DFT results

## MnScSe3 [C2/m, no. 12]
r²SCAN results
Mn-site V_zz: -1.21 ×10²¹ V/m²
manganese electric field gradient (EFG) asymmetry parameter: 0.73
absolute value of the nuclear quadrupole coupling constant of manganese: 9.66 MHz
highest NQR transition frequency for Mn: 2.67 MHz
Sc-site V_zz: -0.62 ×10²¹ V/m²
scandium electric field gradient (EFG) asymmetry parameter: 0.24

## C10H10Cl2CdN6O2 [P-1, no. 2]
rev-vdW-DF2 results
calculated E_gap: 2.4 eV

## Cs2ZnSnTe4 [I-42m, no. 121]
HSE results
phonon thermal conductivity in the direction of highest conductivity at 300 K from HSE06 Boltzmann transport calculations: 1.50 W m-1 K-1

## PtVO4 [I41md], at 600 K
r²SCAN results
frequency at 50% cumulative lattice thermal conductivity: 79 cm⁻¹
frequency at 90% cumulative lattice thermal conductivity: 178 cm⁻¹

## Cu2AuIn4 [R-3m, no. 166]
r²SCAN results
L*: 90
CIELAB a* (+ red, − green): 0.00
CIELAB yellow-blue coordinate b*: -3
chroma C*: 3

## BiRuO4 [C2/c]
r²SCAN results
largest atomic magnetic moment: 1.35 μB
saturation magnetization: 0.00 T
magnetic energy difference ΔE = E_other − E_FM (lowest-energy other order): -177 meV per magnetic atom

## C4H10Hg2O6P2 [P21/c, no. 14]
r2SCAN+rVV10 results
mean Bader charge on mercury atoms: 0.69 e
mean Bader charge on hydrogen atoms: 0.15 e
mean Bader charge on carbon atoms: -0.32 e
mean Bader charge on phosphorus atoms: 3.66 e
mean Bader charge on oxygen atoms: -1.49 e

## Ti2AsTe [P-6m2, no. 187]
r²SCAN results
theoretical density: 6.16 g/cc
energy relative to the most stable decomposition products: 112 meV per atom
cohesive energy of the solid: 4.48 eV/atom
DOS at the Fermi level: 0.85 per eV per atom

## La3Ag2In [P4/mmm]
r²SCAN results
K_0: 53 GPa

## alpha-NiMoO4, biaxial ε_∥ = +2.4%, (100) plane
GGA-PBEsol results
cell volume per atom: 12 Å³/atom

## cubic Y2O3, Ge dopant on an Y site, Wyckoff 8a (0, 0, 0), at the chemical potential limit that most favors the defect
r2SCAN with HSE06 band edges results
formation energy (charge +1, Fermi level at VBM): -1.46 eV
formation energy (charge 0, Fermi level at VBM): 2.65 eV
formation energy (charge -1, Fermi level at VBM): 5.76 eV

## ZrPd2Au [I4/mmm], at 20 GPa
GGA-PBEsol results
min. optical phonon freq. at Γ (imag. as negative): 150.0 cm⁻¹

## Ca2PtZn5 [Cmcm, no. 63]
r²SCAN results
spectral width of the hyperbolic regime: 0.00 eV
average imaginary part of the interband relative permittivity (800–2500 nm): 54

## P63/mmc Ru(0001) on Pbcn Mo2C(010)
r2SCAN+rVV10 results
ideal work of separation (W_sep): 5.12 J m⁻²
minimum distance across the interface d_min: 2.07 Å
work function difference (Ru minus Mo2C): 0.75 eV

## ilmenite AgSbO3 [R-3]
r2SCANh results
calculated E_gap: 1.4 eV
measured: optical gap 2.5 eV (at room temperature, by spectroscopic ellipsometry, on a pressed pellet)

## TiFe14Ge [Cmmm, no. 65]
r²SCAN results
saturation magnetization: 2.08 T
spin polarisation P(E_F): -38 %

## R-3c Ti2O3(11-20) on R-3m KLuS2(10-11)
r2SCAN+rVV10 results
remark: this method failed a lab check: work of separation
ideal work of separation (W_sep): 0.88 J m⁻²

## VMoAs4 [Cm, no. 8]
r²SCAN results
stiffness matrix element C46: 15.2 GPa

## InSbSe [Cm, no. 8]
HSE06 + spin-orbit coupling results
thermopower S (undoped, T = 900 K): -393 uV/K

## BaSbO(BO3) [Pnma], Sn on Sb's site
r2SCAN with HSE06 band edges results
remark: further charges may be stable
FWHM at 300 K of the luminescence from electron capture by a centre of charge 0: 0.71 eV

## La3NiAl3Sn2 [P-62m, no. 189]
r²SCAN results
imaginary part of the interband dielectric function at 0.5 eV: 21
imaginary part of the interband dielectric function at 0.75 eV: 21
imaginary part of the interband dielectric function at 1 eV: 21
imaginary part of the interband dielectric function at 1.25 eV: 24
imaginary part of the interband dielectric function at 1.5 eV: 28
imaginary part of the interband dielectric function at 2 eV: 23

## SrRuAl11 [C2/m, no. 12]
r²SCAN results
stiffness matrix element C46: -5.3 GPa

## VGe2 [Pnma, no. 62]
HSE results
formation energy from the elements: -0.1 eV/atom

## Ca3Pa2MgAs6 [C2/m, no. 12]
r2SCAN+rVV10 results
E_above_hull: 34 meV per atom
cohesive energy of the solid: 4.66 eV/atom
theoretical density: 5.84 g/cc
formation energy per atom including spin-orbit coupling: -1.297 eV/atom

## tetragonal YNbO4 [I41/a], +2% biaxial strain in the (001) plane, other dimensions held
HSE results
onset of the high-absorption region (α ≥ 10/μm): 5.741 eV
R(589 nm): 12.51 %
n(589 nm): 2.094
optical constant k at λ = 589 nm: 0.000
n(193 nm): 2.872
optical constant k at λ = 193 nm: 0.863

## CrRu5Ga4 [P4/mmm, no. 123]
r²SCAN results
Cr 3d PDOS at E_F (states/eV/Cr atom): 0.85
Ru 4d PDOS at E_F (states/eV/Ru atom): 1.03
Ga 4s PDOS at E_F (states/eV/Ga atom): 0.013
Ga 4p PDOS at E_F (states/eV/Ga atom): 0.11

## SiC(110) [F-43m] with a cubic GaSb(110) overlayer
r2SCAN+rVV10 results
ideal work of separation (W_sep): 1.50 J m⁻²
minimum distance across the interface d_min: 2.07 Å
interfacial dipole: -0.312 eV

## CaLaMgTaO6 [P21, no. 4]
r²SCAN results
formation energy from the elements: -3.4 eV/atom

## Zr4IrZn3 [Pmmm, no. 47]
r²SCAN results
mean Bader charge on zirconium atoms: 1.30 e
mean Bader charge on iridium atoms: -2.21 e
mean Bader charge on zinc atoms: -1.00 e

## LaPd2GeSb [P4/nmm, no. 129]
r²SCAN results
K_0: 110 GPa

## FeRh6Pt [P-6m2, no. 187]
r2SCAN + spin-orbit coupling results
magnetic anisotropy constant K: 0.47 MJ/m³
magnetic anisotropy ΔE: 0.32 meV per magnetic atom

## Co4Al13 [C2/m, no. 12]
r²SCAN results
average imaginary part of the interband relative permittivity (800–2500 nm): 22